According to PBEsol, monoclinic K2TlRhF6 in No. 7 has a ΔEf of -2.1 eV atom⁻¹.
At the r2SCAN+rVV10 level, monoclinic MnOF2·2H2O in No. 12 shows a ΔEf of -1.6 eV atom⁻¹.
According to r2SCAN+rVV10, monoclinic CsInBr3 in No. 14 has a ΔEf of -1.4 eV atom⁻¹.
At the PBEsol level, NiHfS2 in P3m1 shows a ΔEf of -1.3 eV atom⁻¹.
At the HSEsol level, trigonal BaZnGe2Se6 in No. 144 (NSP calculation) shows a ΔEf of -0.8 eV atom⁻¹.
At the r2SCAN level, orthorhombic CsBiHf2O6 in No. 26 shows a ΔEf of -2.8 eV atom⁻¹.
According to PBE, hexagonal CePtIn in No. 189 has a ΔEf of -0.9 eV atom⁻¹.
At the r2SCAN level, hexagonal CaCuBi in No. 194 shows a ΔEf of -0.6 eV atom⁻¹.
At the r2SCAN level, orthorhombic TlInBr2 in No. 51 shows a ΔEf of -0.9 eV atom⁻¹.
At the r2SCAN+rVV10 level, hexagonal BaCuP in No. 194 shows a ΔEf of -0.9 eV atom⁻¹.
At the r2SCAN level, rhombohedral Be4Ti2N5 in No. 166 shows a ΔEf of -1.3 eV atom⁻¹.
At the r2SCANh level, Mg2SnS4 in Pnma shows a ΔEf of -1.2 eV atom⁻¹.
At the r2SCAN level, triclinic Cs2Al2O(AsO4)2 in No. 2 shows a ΔEf of -2.3 eV atom⁻¹.
According to r2SCAN, tetragonal LaBi2O4I in No. 123 has a ΔEf of -2.1 eV atom⁻¹.
At the r2SCAN+D4 level, trigonal Nb3SeBr7 in No. 156 shows a ΔEf of -1.2 eV atom⁻¹.
According to r2SCAN, hexagonal NbC in No. 194 has a ΔEf of -0.6 eV atom⁻¹. Measurements on NbC (Fm-3m) find a formation enthalpy of -140.4 kJ/mol (298 K).
At the MACE-MPA-0 (machine-learned potential) level, tetragonal NbCo2Cu in No. 123 shows a ΔEf of 0.0 eV atom⁻¹.
According to r2SCAN, tetragonal RbBiF4 in No. 123 has a ΔEf of -2.7 eV atom⁻¹.
According to r2SCAN, monoclinic Rh2SiP in No. 11 has a ΔEf of -0.8 eV atom⁻¹.
According to r2SCAN, rhombohedral Hf3PdAu2Al3 in No. 160 (NSP calculation) has a ΔEf of -0.6 eV atom⁻¹.
According to LDA, trigonal TaNbGe in No. 156 has a ΔEf of 0.0 eV atom⁻¹.
At the PBE level, tetragonal Eu2TiO3Br in No. 129 shows a ΔEf of -2.7 eV atom⁻¹.
At the PBE level, cubic Mg2TlZn in No. 216 shows a ΔEf of 0.1 eV atom⁻¹.
According to r2SCAN, Li2PdSb in F-43m has a ΔEf of -0.7 eV atom⁻¹.
At the LDA level, tetragonal HgZn2SeTe2 in No. 119 shows a ΔEf of -0.4 eV atom⁻¹.
At the r2SCAN level, hexagonal ThTe in No. 194 shows a ΔEf of -1.2 eV atom⁻¹.
According to PBE, Cs3Bi in Fm-3m has a ΔEf of -0.3 eV atom⁻¹.
At the r2SCAN+U level, CrVSiO5 in C2/c shows a ΔEf of -2.7 eV atom⁻¹.
According to r2SCAN+rVV10, Na2TiO3 in C2/c has a ΔEf of -2.7 eV atom⁻¹. As measured, Na2TiO3 (A) has a formation enthalpy of -1576.1 kJ/mol (298 K).
According to LDA, cubic RuWMo2 in No. 225 has a ΔEf of 0.2 eV atom⁻¹.
According to HSE06, monoclinic Ba12Ho7AlO24 in No. 3 has a ΔEf of -3.0 eV atom⁻¹.
According to r2SCAN+U, layered LiCoO2 has a ΔEf of -1.7 eV atom⁻¹. In experiments on it, the formation enthalpy is -678.1 kJ/mol (powder, 298 K, high-temperature oxide melt drop solution calorimetry).